Au8In2Bi in P-1 by DFT (r2SCAN) => elastic constant (C44) 15.3 GPa, elastic constant (C55) 16.5 GPa, elastic constant (C66) 12.0 GPa, elastic constant (C14) -0.9 GPa, elastic constant (C15) 6.5 GPa, elastic constant (C16) 0.3 GPa
SrY2S4 in Pnma by DFT (r2SCAN) => gap slope with pressure -47.6 meV/GPa, calculated gap slope with log volume 2.97 eV, calculated least direct gap slope with log volume 2.97 eV, hydrostatic bulk modulus 62.3 GPa
ScTaGe in I4/mmm by DFT (r2SCAN) => electrons per atom (filled shells, Sc 3d) 1.8, band centre from the Fermi level (filled shells, Sc 3d) -1.64 eV, electrons per atom (filled shells, Ta 5d) 4.1, band centre from the Fermi level (filled shells, Ta 5d) -2.11 eV, electrons per atom (filled shells, Ge 4s) 1.4, band centre from the Fermi level (filled shells, Ge 4s) -8.97 eV
CaZrNi2As2 in P63/mmc by DFT (r2SCAN) => plasma frequency 3.39 eV, rms Fermi velocity 4.60 ×10⁵ m/s, resistivity times mean free path 20.8 ×10⁻¹⁶ Ω m², lowest plasma frequency 2.06 eV, highest plasma frequency 3.89 eV, resistivity times mean free path along best axis 16.5 ×10⁻¹⁶ Ω m²
Ca3Ag2Au in Cmmm by DFT (r2SCAN) => states at the Fermi level per eV per atom of its element (Ca 3d) 0.82, states at the Fermi level per eV per atom of its element (Ag 4d) 0.032, states at the Fermi level per eV per atom of its element (Au 5d) 0.047
AgBiS2 in R-3m, interstitial H, in the growth that favours it most by r²SCAN with HSE06 band edges => formation energy with Fermi level in mid gap 1.29 eV
L12 Zr3In by DFT (r2SCAN) => bulk modulus 100 GPa
TlBiTeSe in R3m by r²SCAN with spin–orbit coupling => valence spin splitting 80 meV, valence spin splitting coefficient α 1.8 eV Å, conduction spin splitting 86 meV, conduction spin splitting coefficient α 2.1 eV Å
MgSnO2 in I4mm, (100) biaxial strain, ε = +1% by PET-OMat-S+D3(BJ) (machine-learned potential) (remark: without LO-TO splitting) => top optical phonon 569 cm⁻¹
cubic BaFeO3 in Pm-3m by r²SCAN+U => net moment 0.80 μB per atom [experiment: saturation moment per atom 0.7 μB (cubic perovskite, powder, in a saturating field, magnetisation)]
pseudo-hollandite RbCr5Se8 by DFT (r2SCAN) => vibrational free energy (50 K) 31 meV/atom, vibrational free energy (100 K) 27 meV/atom, vibrational free energy (200 K) 8 meV/atom, vibrational free energy (298 K) -22 meV/atom, vibrational free energy (600 K) -157 meV/atom, vibrational free energy (1000 K) -396 meV/atom
wurtz-stannite Cu2HgSiSe4 (010), outermost layer 2 Se, subsurface 2 Cu, from the bulk band edges by DFT (r2SCAN) => surface ionization energy 4.96 eV